Simulation summary

According to r2SCAN+rVV10, RuTaO5 (P21/c) has a volume of 11.4 Å³ per atom.

Measurements on Ga1 Pd2 (Pnma) find a formation enthalpy of -193.2 kJ/mol, or -0.6675 eV/atom (powder, direct synthesis calorimetry). According to PET-OMat (a learned potential that was trained on PBE), at its own relaxed structure and not DFT's, Ga1 Pd2 (No. 62) has a formation energy of -0.64 eV per atom.

According to PBEsol on HSE06 bands with spin–orbit coupling, conduction electrons in ordered Mg0.125Cd0.875Te (No. 216) has a drift mobility at 300 K of 1200 cm²/(V s), a weighted mobility at 300 K of 43 cm²/(V s), a diffusion coefficient at 300 K of 31 cm²/s, a momentum relaxation time at 300 K of 79 fs, an acoustic branches share of resistance to nearest 5 percent of 0.00 and a conductivity mass at 300 K of 0.12 m_e.

According to r2SCAN+U, Mg1 O20 P4 V4 (No. 2) has a Curie temperature of 14 K, a mean field temperature of 35 K, a Curie Weiss temperature of 35 K, a magnon bandwidth of 30 meV, a spin wave stiffness of 33 meV Å² and an exchange stiffness of 0.08 pJ/m.

According to DFT-r2SCAN, MgZnS2 (P-4m2) has a binding energy of a hydrogen-like donor of 66.1 meV, an orbital radius of a hydrogen-like donor of 14.7 Å and a static permittivity that screens a point charge of 7.4.

According to r2SCAN with spin–orbit coupling, holes in hafnium silicon selenide (HfSiSe) (No. 129) (remark: The undoped crystal's own electrons and holes change the coefficient by 10 μV/K or more up to 10²¹ per cm³ at 300 K, up to 10²¹ at 600 K and up to 10²¹ at 900 K, and the second set's often at heavier doping and lower temperature too. Those values, of which some even have their sign reversed, hang on the overlap, and on giving electrons and holes the same relaxation time. r2SCAN can close a real gap. HSE06 gives these bands no gap) has a highest power factor over relaxation time (900 K) of 3.8 ×10¹⁰ W/(m K² s).

In the lab, LiNiPO4 (Pnma) shows an optical gap of 5.1 eV (powder, main absorption edge in diffuse reflectance). At the revPBE+D3 level, olivine-type lithium nickel phosphate (remark: D3 may have made this false) shows a calculated least direct gap of 1.59 eV.

According to r2SCAN+U shifted to the HSE06 gap, Ag3 Li1 Mn2 O6 (No. 12) has a calculated onset above band gap of 0.53 eV, an onset of direct absorption at 10 per μm of 2.84 eV, a direct absorption at 589 nm of 0.00 per μm and an efficiency of an ideal solar cell 0.5 μm thick by direct absorption of 9.5 %.

According to r2SCAN with spin–orbit coupling, B2 Li2 Se5 (No. 15) has a undoped carriers of each sign (900 K) of 1e+15 per cm³.

According to r2SCAN with HSE06 band edges, the Zr2Si–Si(111) interface has an electron barrier of 0.421 eV and a hole barrier of 0.697 eV.

According to DFT (LDA), dehydroxylated pyrophyllite (Al2Si4O11) (No. 2) (+0.75% uniaxial strain along [010]) has a calculated smallest direct gap of 4.237 eV.

At the DFT-r2SCAN level, Au1 Ga7 La2 (No. 99) shows a permittivity at 633 nm (ε1) of -4.5 and a permittivity at 633 nm (ε2) of 27.

According to r2SCAN with spin–orbit coupling, conduction electrons in Ca3 Hf1 N6 Zr2 (No. 12) (remark: The undoped crystal's own electrons and holes change the coefficient by 10 μV/K or more up to 10¹⁸ per cm³ at 900 K, and the second set's often at heavier doping and lower temperature too. Those values hang on the gap, and on giving electrons and holes the same relaxation time. r2SCAN usually makes a gap too narrow. HSE06 gives these bands a gap of 1.38 eV) has a Seebeck coefficient at 600 K (doping 1e+18 per cm³) of -563 μV/K, a Seebeck coefficient at 600 K (doping 1e+19 per cm³) of -366 μV/K, a Seebeck coefficient at 600 K (doping 1e+20 per cm³) of -180 μV/K and a Seebeck coefficient at 600 K (doping 1e+21 per cm³) of -55 μV/K.

According to DFT-r2SCAN, ordered Cd0.25Zn0.75Te (No. 115) (+1.6% biaxial strain in the (001) plane, other dimensions held) has a lowest optical phonon at the zone centre (negative if imaginary) of 39.77 cm⁻¹, a mean electronic relative permittivity of 7.868 and a long-wavelength refractive index (mean over directions) of 2.805.

At the DFT-r2SCAN level, Gd1 Li4 O6 Os1 (No. 5) shows an energy above hull of 40 meV/atom, a cohesive energy of 5.15 eV/atom, a density of 6.19 g/cm³ and a formation energy with spin-orbit coupling of -2.189 eV/atom.

According to DFT-HSE06, the Sc-Si pair (Sc_Hf–Si_Hf) in ferroelectric orthorhombic hafnium(IV) oxide has a binding energy (positive if they attract) (Sc_Hf(-1) + Si_Hf(+1) → Sc_Hf–Si_Hf(0)) of 0.38 eV, a binding energy (positive if they attract) (Sc_Hf(-1) + Si_Hf(0) → Sc_Hf–Si_Hf(-1)) of 0.16 eV, a binding energy (positive if they attract) (Sc_Hf(-1) + Si_Hf(-1) → Sc_Hf–Si_Hf(-2)) of 0.10 eV and a binding energy (positive if they attract) (Sc_Hf(-1) + Si_Hf(-2) → Sc_Hf–Si_Hf(-3)) of -0.10 eV.